Calculated properties

| Compound | Symmetry | System | Functional | Remark | Result | measured |
|---|---|---|---|---|---|---|
| ferrous telluride | I-4m2 | u: 7.0, double counting: following, kelvin: 600 | PBEsol+DMFT at 600 K with U = 7 eV | - | relative DMFT spectral weight of the magnetic ions at the poorer gap edge (taken as 0 for no gap or a gap set by a wide band) 79 % | - |
| VMn | Pm-3m | spin-unpolarized | r2SCAN meta-GGA | - | ρ 7.57 g/cm3; cohesive energy per atom 4.10 eV/atom; electronic density of states at the Fermi level N(EF) 0.24 per eV per atom | - |
| KLuTe2 | P63/mmc | - | r2SCAN+rVV10 | - | V/N 34.1 Å³ per atom | - |
| Sb2O2(SO4) | C2 | - | r2SCAN+D4 | - | ρ 4.43 g/cm3; decomposition energy (negative if stable) 18 meV atom⁻¹ | Sb2O2(SO4) (phase not stated): density 4.89 g/cm³ (298 K) |
| stannous sulfide | Ama2 | - | rev-vdW-DF2 | - | ρ 5.14 g/cm3; decomposition energy (negative if stable) 14 meV atom⁻¹ | SnS (Pnma): density 5.08 g/cm³ (288 to 298 K) |
| TaNi3 | P21/m | - | r2SCAN meta-GGA | - | total magnetic moment per atom 0.00 μB per atom | - |
| PtCuBe | Cmcm | - | r2SCAN with the coupling to phonons | - | electronic heat capacity coefficient γel (r2SCAN functional) 2.73 mJ/(mol K²) | - |
| shcherbinaite (divanadium pentoxide) | - | two-dimensional (2D) nanosheet, 2-layer stack | MACE-MPA-0+D3(BJ) (machine-learned potential) | - | energy of cleavage 0.43 J/m^2 | - |
| tantalum disulphide | R3m | - | r2SCAN meta-GGA | - | solar-weighted absorptance of a planar surface 61 %; Q_LSP (−ε′/ε″) at 1550 nm 4.29; reflectivity R(λ = 1550 nm) 71 %; difference in %R between polarizations (λ = 1550 nm) 68 points; median-to-maximum ratio of the plasma frequencies along the three principal axes 1 | - |
| yttrium hexaboride | P4/mmm | - | r2SCAN meta-GGA | - | total magnetic moment per atom 0.00 μB per atom | - |
| YZnSi | P-6m2 | - | r2SCAN meta-GGA | - | ρ 5.15 g/cm3; cohesive energy per atom 4.14 eV/atom; electronic density of states at the Fermi level N(EF) 0.39 per eV per atom | - |
| cadmium(II) telluride | - | - | DFT (PBEsol) | - | formation enthalpy -0.37 eV/atom | formation enthalpy -102 kJ/mol (298 K) |
| Li3Mn2Sn2 | P4mm | - | r2SCAN meta-GGA | - | formation enthalpy -0.24 eV/atom | - |
| Co2FeAl | I4/mmm | double counting: fixed, kelvin: 600 | PBEsol+DMFT at 600 K with a fixed double counting | - | relative DMFT spectral weight of the magnetic ions at the poorer gap edge (taken as 0 for no gap or a gap set by a wide band) 0.0 % | - |
| La2Au6Si3 | P-62m | - | r2SCAN meta-GGA | - | V/N 20.6 Å³ per atom | - |
| famatinite Cu3SbS4 | - | - | r2SCAN+rVV10 | - | ρ 4.78 g/cm3; cohesive energy per atom 3.75 eV/atom | density 4.66 g/cm³ (famatinite, calculated from X-ray cell) |
| Zr2RuC | P63/mmc | - | DFT (PBEsol) | - | second-order elastic constant C33 352.8 GPa; second-order elastic constant C44 60.89 GPa; Poisson's ratio (Voigt–Reuss–Hill average) 0.311; vL (polycrystal) 6.075 km s⁻¹; aggregate shear-wave velocity VS 3.183 km s⁻¹; elastic Debye temperature θD 428.0 K | - |
| gallium monophosphide | - | ε_biax = +0.8% in the (001) plane | DFT (PBE) | - | V/N 21.1 Å³ per atom | unstrained GaP (F-43m): volume 20.24 Å³/atom (diffraction) |
| InGaPAs | P3m1 | - | DFT (PBEsol) | - | formation enthalpy -0.25 eV/atom | - |
| Ag2CuPSe4 | Pmn21 | - | HSE06 hybrid DFT | - | computed minimum direct band gap 1.34 eV | - |
| CaCN2 | R-3m | - | DFT (PBEsol) | - | lowest optical-branch frequency at the BZ center (negative for an imaginary mode) 249.3 cm-1; directionally averaged lattice thermal conductivity κL at 300 K 15.22 W m-1 K-1; basal-plane (⊥ c) lattice thermal conductivity at T = 300 K 15.26 W m-1 K-1; c-axis phonon thermal conductivity κph at T = 300 K 15.16 W m-1 K-1; orientation-averaged phonon thermal conductivity at 300 K for isotopically pure material 15.42 W m-1 K-1 | - |
| Cs2TlCl6 | Fm-3m | - | r2SCAN+rVV10 | - | ρ 4.20 g/cm3; decomposition energy (negative if stable) 91 meV atom⁻¹; cohesive energy per atom 2.80 eV/atom; electronic density of states at the Fermi level N(EF) 0.70 per eV per atom | - |
| niobium hemicarbide | P-3m1 | N incorporated on the C sublattice (N_C), 1 in every 9 substituted | DFT (PBE) | - | ΔE_sub -1.10 eV | - |
| Hf2V3Os | R-3m | - | PBEsol with the coupling to phonons | - | electronic heat capacity coefficient γel 12.03 mJ/(mol K²) | - |
| TaWMo2 | Fm-3m | - | PBE+SOC | - | average DOS within approximately ±0.2 eV of the Fermi level 0.465 states/eV per atom; average Fermi velocity 6.856 10⁵ m/s | - |
| cubic nickel diphosphide | Pa-3 | - | DFT (PBEsol) | - | bulk modulus 165 GPa | - |
| aluminium tribromide | P21/c | - | HSE06 hybrid DFT | - | computed band gap 5.23 eV | - |
| Mg2Si | Fm-3m | -0.5% biaxial strain in the (110) plane | DFT (PBE) | doubtful: the gap is so narrow that the bands may be crossed or inverted | computed direct gap Eg,dir 1.825 eV | unstrained Mg2Si (Fm-3m): smallest direct gap 2.17 eV (roughly, at 77 K, by reflectivity) |
| cubic BAs | F-43m | - | r2SCAN meta-GGA | - | V/N 13.7 Å³ per atom | volume 13.63 Å³/atom (diffraction) |
| Sc3PtC | Pm-3m | - | the learned potential PET-MAD, at its own relaxed structure and not DFT's | - | MLIP-relaxed volume 17.19 Å³ per atom; MLIP formation energy (MLIP-relaxed structures) -0.858 eV/atom; ML-potential decomposition energy (negative if stable, all structures relaxed with the same potential) 85 meV atom⁻¹ | - |
| ordered AlP0.5As0.5 | R3m | (11-20) slab, 9.9 Å slab | DFT-LDA | - | computed direct gap Eg,dir 1.191 eV | - |
| t-lithium iron dioxide | Pna21 | - | r2SCAN meta-GGA | - | total magnetic moment per atom 0.00 μB per atom | - |